Simulation summary

PBEsol gives CaBO₃ (space group P1, No. 1) (remark: doubtful) a m_e* of 3.28 mₑ. r²SCAN+rVV10 predicts that Y₅SnBi₄ (space group I4/m, No. 87) has an Y 4d PDOS per atom integrated over occupied states of 1.9, a Sn 5s PDOS per atom integrated over occupied states of 1.4, an occupied Sn 5s band center relative to the Fermi level of -6.72 eV, a Sn 5p PDOS per atom integrated over occupied states of 3.2, an occupied Sn 5p band center relative to the Fermi level of -1.08 eV and a Bi 6s PDOS per atom integrated over occupied states of 1.6. r²SCAN+SOC predicts that electrons in spinel MgRh₂O₄ has a Seebeck coefficient (1e+18 cm⁻³ doping, 900 K) of -738 μV K⁻¹, a Seebeck coefficient (1e+19 cm⁻³ doping, 900 K) of -540 μV K⁻¹, a Seebeck coefficient (1e+20 cm⁻³ doping, 900 K) of -344 μV K⁻¹ and a Seebeck coefficient (1e+21 cm⁻³ doping, 900 K) of -161 μV K⁻¹. r²SCAN gives Ni2Rh4Sn2B (space group I4/mmm) a G of 84.4 GPa, an E of 223 GPa, a transverse contraction ratio of 0.32, a volumetric mass density of 10.6 g cm⁻³, an incompressibility K of 209 GPa and a universal anisotropy index A^U of 0.08. PET-OMAD-S+D3(BJ) (machine-learned potential) gives a neutral Cd interstitial in Cd5ZnS2Te4 (space group P3m1) (48-atom cell, from the pure elements) a formation enthalpy of 1.65 eV. r²SCAN+U gives Zn₄MnO₅ (space group Cm, No. 8) a total magnetic moment per atom of 0.00 μB/atom. r²SCAN predicts that YScPt4In2 (space group P-6m2) has a closest Pt–Pt contact distance of 2.71 Å, a shortest Pt–In distance of 2.72 Å, a shortest Sc–Pt distance of 2.94 Å and a shortest Y–Pt distance of 2.98 Å. HSE06+SOC predicts that electrons in Li₃VO₄·6H₂O (space group R3, No. 146) (remark: The electrons are so heavy that they may hop rather than move in bands, which the calculation assumes) has a Seebeck coefficient (1e+18 cm⁻³ doping, 900 K) of -830 μV K⁻¹, a Seebeck coefficient (1e+19 cm⁻³ doping, 900 K) of -631 μV K⁻¹, a Seebeck coefficient (1e+20 cm⁻³ doping, 900 K) of -432 μV K⁻¹ and a Seebeck coefficient (1e+21 cm⁻³ doping, 900 K) of -230 μV K⁻¹. PBEsol predicts that Na₄HgP₂ (space group R3̄m, No. 166) (-0.75% uniaxial strain along [0001]) has a unit-cell edge length a of 4.977 Å, a unit cell dimension c of 25.20 Å, a volumetric mass density of 3.266 g cm⁻³, an average nearest-neighbor distance of 2.675 Å, a min. Hg–1NN distance of 2.379 Å and a maximum first-shell bond length around mercury of 2.379 Å. In the lab, unstrained Na4HgP2 (R-3m) shows a = 5.008 Å (single crystal, single-crystal X-ray diffraction). optB88-vdW predicts that Al₆P₂AsSb₃ (space group P3m1, No. 156) (+1.5% biaxial strain in the (11-20) plane) has a strain energy E_s of 4.507 meV per atom and a direction-averaged in-plane stress σ_ip (positive for tension) of 1.886 GPa. PET-OMat-S (machine-learned potential) predicts that In₄GaPSb₄ (space group R3m, No. 160) has a Hill shear modulus of 18.59 GPa, a Hill Young's modulus E_H of 48.18 GPa, an elastic stiffness constant C11 of 65.44 GPa, an elastic stiffness constant C12 of 29.70 GPa, an elastic stiffness constant C13 of 20.69 GPa and an elastic stiffness constant C33 of 81.59 GPa. r²SCAN+U gives Sr₂NiIrO₆ (space group P1, No. 1) a mean net atomic charge of Sr from Bader analysis of 1.64 e, a mean net atomic charge of Ni from Bader analysis of 1.41 e, a mean net atomic charge of Ir from Bader analysis of 2.24 e and a mean net atomic charge of O from Bader analysis of -1.15 e. r²SCAN+SOC predicts that Rb₃NaCe₃S₈ (space group R3̄m, No. 166) has a valence-band spin splitting of 0.00 meV, an α (VB spin splitting) of 0.00 eV Å, a conduction-band spin splitting of 0.00 meV and a conduction band spin splitting parameter α_c of 0.00 eV Å. r²SCAN predicts that RbKAgSb (space group Ama2, No. 40) has a direction-averaged hole mass m_h (harmonic mean) of 1.727 mₑ, a maximum zone-centre vibrational frequency of the computational cell of 189.0 cm-1 and an energy relative to the composition-weighted average of Rb₂AgSb and K₂AgSb in their Cmcm forms of 5.368 meV per atom. r²SCAN+rVV10 predicts that TlBiSnBr₆ (space group P4₂nm, No. 102) has a main component V_zz of the EFG tensor at Tl of -2.29 ×10²¹ V/m², an asymmetry parameter of the electric field gradient at Tl of 0.91, a main component V_zz of the EFG tensor at Bi of -8.65 ×10²¹ V/m², an asymmetry parameter of the electric field gradient at Bi of 0.64, a magnitude of C_Q(Bi) of 88.2 MHz and a maximum bismuth nuclear quadrupole resonance (NQR) frequency of 14.2 MHz. vdW-DF-cx predicts that LiPdP (space group F-43m) has a mean atomic volume of 15.0 Å3/atom. r²SCAN predicts that Ti2FeIn (space group P4/mmm) has an interband ε_2 at 0.5 eV of 39, an interband ε_2 at 0.75 eV of 33, an interband ε_2 at 1 eV of 30, an interband ε_2 at 1.25 eV of 27, an interband ε_2 at 1.5 eV of 25 and an interband ε_2 at 2 eV of 21. PBEsol gives TiWTaC₃ (space group P3m1, No. 156) a near-Fermi-level density of states (DOS, window half-width ≈ 0.2 eV) of 0.354 states/eV per atom. HSE06 predicts that a C-on-As substitution next to a S-on-As substitution in gallium arsenide has an E_b (positive means attraction) for (C_As-S_As)[0] formed from C_As[-1] + S_As[+1] of 0.30 eV. r²SCAN predicts that zircon-type hafnium silicate (+0.5% biaxial strain in the (001) plane) has a strain energy E_s of 0.589 meV per atom and a direction-averaged in-plane stress σ_ip (positive for tension) of 2.122 GPa. r²SCAN predicts that La₄Ag₂InGa (space group R3̄m, No. 166) has a B_0 of 52 GPa. r²SCAN predicts that magnesium pyrovanadate (space group C2/m, No. 12) has a mean force-constant self-term for Mg of 132 N/m, a mean force-constant self-term for V of 729 N/m and a mean force-constant self-term for O of 251 N/m. r²SCAN gives the (310) facet of SrCu₄Sn₂ (space group I4/mcm, No. 140) (outermost layer Cu, subsurface Sn) a Δz of surface Cu (positive away from the slab center) of -0.25 Å. PET-OMAD-S+D3(BJ) (machine-learned potential) gives BiSbTe₃ (space group P2/m, No. 10) (at 1 GPa) a mean atomic volume of 30.0 Å3/atom.